Reported measurements

compound, source, conventional cell volume [Å³]
"PdBe5 (face-centred cubic, F-43m, 24 atoms per cell)", experimental, 215.4
"CaMgAsO4F (C2/c, 32 atoms per cell, diffraction)", experimental, 387.6
"SrAl2P2O8F2 (P212121, 60 atoms per cell, diffraction)", experimental, 684.5
"Rb2TiCu2S4 (P42/mcm, 18 atoms per cell, 153 K, diffraction)", experimental, 413.2
"RbYbS2 (R-3m, hexagonal axes, Z = 3)", experimental, 313.4
"Mn3Cr2Ge3O12 (garnet, Ia-3d, Z = 8)", experimental, 1749
"LiC5O5N2H5 (P1, 18 atoms per cell, 110 K, diffraction)", experimental, 171.3
"InP (sphalerite, F-43m, Z = 4, 298 K)", experimental, 202.1
"Ru2Sn3 (chimney-ladder, tP20, P-4c2, Z = 4)", experimental, 377.7
"C5H12ONCl (P21/c, Z = 4, 190 K, diffraction)", experimental, 706.7
"C4H5N2O (P21/c, 48 atoms per cell, 133 K, diffraction)", experimental, 428.1
"BaLiB9O15 (R-3c, hexagonal axes, Z = 6, 293 K, diffraction)", experimental, 1773
"K2PbO3 (P63/mcm, 24 atoms per cell, diffraction)", experimental, 380.9
"GeTe (Fm-3m, Z = 4, diffraction)", experimental, 214.5
"NbAgH4C4N2OF4 (Cmce, 136 atoms per cell, 296 K, diffraction)", experimental, 1678
"YCo2 (Fd-3m, 24 atoms per cell)", experimental, 376.4